DFT results

Compound & Symmetry & System & Method & Remark & Result & measured \\
\hline
MgAs$_4$ & P4$_1$2$_1$2, No. 92 & - & r2SCAN+rVV10 & - & V/N 23 Å³/atom & volume 22.91 Å³/atom (diffraction) \\
inverse perovskite InLa$_3$N & - & - & r²SCAN & - & V/N 27 Å³/atom & volume 26.96 Å³/atom (diffraction) \\
Cs2AgSbCl6 double perovskite & Fm-3m & at 2 GPa & GGA-PBEsol & - & lowest Γ-point phonon frequency excluding acoustic modes (imaginary reported as negative) 17.17 1/cm & - \\
Zr$_2$BaSe$_4$ & P2$_1$/m, No. 11 & - & r2SCAN+rVV10 & - & volumetric mass density 5.39 g/cc; signed distance to the hull of all other phases (positive above) 60 meV/atom; cohesion energy 5.37 eV/atom; density of states at the Fermi level 0.49 per eV per atom & - \\
Ta3Sb & Pm-3n & - & r²SCAN & - & room-temperature resistivity 64 μΩ·cm & - \\
InZnCuLu & F$\bar{4}$3m, No. 216 & - & phonons alone in PBEsol, at 300 K & - & electron mean free path at 300 K 13.0 nm & - \\
Al$_3$ScO$_6$ & Cm, No. 8 & - & r²SCAN & - & net spin moment 0.0 Bohr magnetons per atom & - \\
CoSr$_2$O$_3$ & C2/m, No. 12 & - & r²SCAN & the magnetic order is undecided & largest atomic magnetic moment 2.35 Bohr magnetons; J$_s$ 0.27 T; energy of the lowest non-ferromagnetic order relative to the ferromagnetic state 0.6 meV per magnetic atom & - \\
NiCsO$_2$ & I$\bar{4}$2d, No. 122 & element: Ni & PBEsol+U+V (U and V by linear response) & - & largest magnetic moment on any atom calculated with PBEsol+U+V 1.78 Bohr magnetons & - \\
Sr5Ag4Al & P4/mmm & - & SevenNet-l3i5 (machine-learned potential) & - & lowest Γ-point phonon frequency excluding acoustic modes (imaginary reported as negative) 26.35 1/cm & - \\
Pt$_3$Tl$_2$S$_4$ & P2/m, No. 10 & - & r2SCAN+rVV10 & - & signed distance to the hull of all other phases (positive above) 34 meV/atom & - \\
Ir$_2$Si & Fm$\bar{3}$m, No. 225 & - & r²SCAN & - & net spin moment 0.0 Bohr magnetons per atom & - \\